First-principles data

wurtzite copper(I) chloride (P6_3mc) | r2SCAN0 | calculated smallest direct gap: 3.447 eV [lab value: CuCl (F-43m): band gap = 3.4 eV]
β-cristobalite silica (I-42d) | GGA-PBE | calculated smallest direct gap: 5.891 eV [lab value: SiO2 (P42/mnm): optical gap = 8.75 eV (single crystal, 290 K, optical absorption threshold)]
wurtzite AlN (P63mc) | PBE+D3(BJ) | calculated smallest direct gap: 4.234 eV [lab value: band gap = 6.2 eV (2H, direct)]
sphalerite zinc selenide | PBE0@PBE | calculated smallest direct gap: 3.104 eV [lab value: band gap = 2.69 eV]
orthorhombic MgZnGe4O10 (Amm2) | HSE03 | calculated smallest direct gap: 3.369 eV
t-hafnium oxide, at 2 GPa | r²SCAN | calculated smallest direct gap: 5.340 eV [lab value: HfO2 (phase not stated) at ambient pressure: smallest direct gap = 5.9 eV]
fluorite CdF2 (Fm-3m), at 5 GPa | GW (G₀W₀@PBE) | calculated smallest direct gap: 6.508 eV [lab value: CdF2 (Fm-3m) at ambient pressure: smallest direct gap = 8.4 eV]
ordered GaTe0.5Se0.5, two-dimensional structure | HSE06@PBE | calculated smallest direct gap: 1.961 eV
indium monoselenide (InSe), two-dimensional structure, two monolayers stacked with a 180° twist, selenium above selenium | PBEsol+D3(BJ) | calculated smallest direct gap: 1.199 eV
cubic aluminum antimonide (AlSb) (F-43m), +1.5% uniaxial deformation along [110] | HSE | calculated smallest direct gap: 2.240 eV [lab value: unstrained AlSb (F-43m): smallest direct gap = 2.22 eV (300 K, optical)]
Ti2Pt2GeSi (P-4m2), +4.5% shear strain between [001] and [110] | r2SCAN0 | calculated smallest direct gap: 2.383 eV
rock-salt calcium oxide (Fm-3m) | GLLB-SC | calculated smallest direct gap: 7.590 eV [lab value: smallest direct gap = 6.88 eV (NaCl structure, 2 K, at X)]